Simulation summary

[r²SCAN] NbFeCoZn (F-43m, #216): E above hull = 144 meV per atom, cohesive energy = 4.38 eV atom⁻¹, electronic DOS g(EF) = 0.45 per eV per atom, γ_bare = 4.20 mJ/(mol K²), calculated density = 8.57 g/cm³
[PBEsol+DMFT] TiSnTe4 (P3m1, #156): γ = 6.630 mJ/(mol K²)
[r²SCAN] Ta14NbW (Cmmm, #65): E above hull = 11 meV per atom, cohesive energy = 7.87 eV atom⁻¹, electronic DOS g(EF) = 1.13 per eV per atom, γ_bare = 42.7 mJ/(mol K²), calculated density = 16.31 g/cm³, DFT+SOC formation energy = -0.012 eV atom⁻¹
[r²SCAN] CaGa2Al4 (P42/mnm, #136): E above hull = 53 meV per atom, cohesive energy = 3.40 eV atom⁻¹, electronic DOS g(EF) = 0.23 per eV per atom, γ_bare = 3.78 mJ/(mol K²), calculated density = 3.64 g/cm³
[PBEsol+DMFT] WFe2Ni (P4/mmm, #123), at p = 2.5 GPa: γ = 21.216 mJ/(mol K²)
[r²SCAN] LuRu3B2 (P6/mmm, #191): E above hull = 35 meV per atom, cohesive energy = 6.44 eV atom⁻¹, electronic DOS g(EF) = 0.59 per eV per atom, γ_bare = 8.34 mJ/(mol K²), calculated density = 10.77 g/cm³ [measured: Sommerfeld coefficient 15.18 mJ/(mol K²) (from the normal state's specific heat, on a polycrystal)]
[r²SCAN] Rh2IrZn (P4/mmm): E above hull = 46 meV per atom, cohesive energy = 5.06 eV atom⁻¹, electronic DOS g(EF) = 0.89 per eV per atom, γ_bare = 8.36 mJ/(mol K²), calculated density = 14.01 g/cm³, DFT+SOC formation energy = -0.193 eV atom⁻¹
[r²SCAN] Y3Ge4 (Cmcm, #63): E above hull = 0.0 meV per atom, cohesive energy = 4.85 eV atom⁻¹, electronic DOS g(EF) = 0.28 per eV per atom, γ_bare = 4.62 mJ/(mol K²), calculated density = 5.97 g/cm³
[r²SCAN] La5Sn4 (Pnma, #62): E above hull = 0.0 meV per atom, cohesive energy = 4.56 eV atom⁻¹, electronic DOS g(EF) = 0.32 per eV per atom, γ_bare = 6.75 mJ/(mol K²), calculated density = 6.40 g/cm³, DFT+SOC formation energy = -0.933 eV atom⁻¹
[PBEsol+DMFT] NiCu15 (P-6m2, #187): γ = 22.53 mJ/(mol K²)
[r²SCAN] MgTaRu2 (Fm-3m, #225): E above hull = 11 meV per atom, cohesive energy = 5.95 eV atom⁻¹, electronic DOS g(EF) = 0.70 per eV per atom, γ_bare = 6.56 mJ/(mol K²), calculated density = 11.24 g/cm³, DFT+SOC formation energy = -0.388 eV atom⁻¹
[r²SCAN] SrIrCu2 (R-3m, #166): E above hull = 78 meV per atom, cohesive energy = 4.28 eV atom⁻¹, electronic DOS g(EF) = 0.49 per eV per atom, γ_bare = 4.60 mJ/(mol K²), calculated density = 8.46 g/cm³, DFT+SOC formation energy = -0.104 eV atom⁻¹
[PBEsol+DMFT] HfTaV2Ge2 (P4mm, #99): γ = 6.684 mJ/(mol K²)
[r²SCAN] Zr2VZn (P4/mmm): E above hull = 0.0 meV per atom, cohesive energy = 4.56 eV atom⁻¹, electronic DOS g(EF) = 0.37 per eV per atom, γ_bare = 3.52 mJ/(mol K²), calculated density = 6.54 g/cm³
[r²SCAN] AcPa3O8 (R-3m): E above hull = 4 meV per atom, cohesive energy = 7.67 eV atom⁻¹, electronic DOS g(EF) = 0.27 per eV per atom, γ_bare = 7.8 mJ/(mol K²), calculated density = 10.13 g/cm³, DFT+SOC formation energy = -3.902 eV atom⁻¹
[r²SCAN] Sr3Au2Sn (P4/mmm): E above hull = 68 meV per atom, cohesive energy = 3.33 eV atom⁻¹, electronic DOS g(EF) = 0.53 per eV per atom, γ_bare = 7.50 mJ/(mol K²), calculated density = 7.32 g/cm³, DFT+SOC formation energy = -0.736 eV atom⁻¹
[r²SCAN] SrAu2O4 (I41/a, #88): 50 K vibrational entropy = 15.4 J/(mol K), 100 K vibrational entropy = 49.0 J/(mol K), 200 K vibrational entropy = 110.6 J/(mol K), 298 K vibrational entropy = 161.0 J/(mol K), 600 K vibrational entropy = 267.4 J/(mol K), 1000 K vibrational entropy = 352.8 J/(mol K)
[r²SCAN] Y6Co2Sn (Immm, #71): E above hull = 33 meV per atom, cohesive energy = 4.44 eV atom⁻¹, electronic DOS g(EF) = 0.54 per eV per atom, γ_bare = 11.52 mJ/(mol K²), calculated density = 5.51 g/cm³, DFT+SOC formation energy = -0.286 eV atom⁻¹
[r2SCAN+U] NiRhAsO6 (P-31c, #163): E above hull = 86 meV per atom, electronic DOS g(EF) = 0.13 per eV per atom, γ_bare = 2.88 mJ/(mol K²), calculated density = 6.08 g/cm³
[PBEsol+DMFT] Pt2Ni5 (I4/mmm, #139): γ = 88.13 mJ/(mol K²)
[r²SCAN] CaMgZnAl (F-43m): E above hull = 112 meV per atom, cohesive energy = 2.36 eV atom⁻¹, electronic DOS g(EF) = 0.27 per eV per atom, γ_bare = 2.52 mJ/(mol K²), calculated density = 3.08 g/cm³
[r2SCAN+rVV10] ThReCl (P-3m1, #164): E above hull = 0.0 meV per atom, cohesive energy = 6.35 eV atom⁻¹, electronic DOS g(EF) = 0.52 per eV per atom, γ_bare = 3.66 mJ/(mol K²), calculated density = 9.52 g/cm³, DFT+SOC formation energy = -1.113 eV atom⁻¹
[r2SCAN+U, quasi-harmonic to first order, at constant pressure, with the electrons' part, if any] SrMn2O3 (Cmc21): r2SCAN+U isobaric heat capacity at room temperature = 126.6 J/(mol K)
[r²SCAN] Pd8Sn2Bi (C2/m, #12): E above hull = 50 meV per atom, cohesive energy = 4.17 eV atom⁻¹, electronic DOS g(EF) = 0.41 per eV per atom, γ_bare = 10.7 mJ/(mol K²), calculated density = 11.53 g/cm³, DFT+SOC formation energy = -0.363 eV atom⁻¹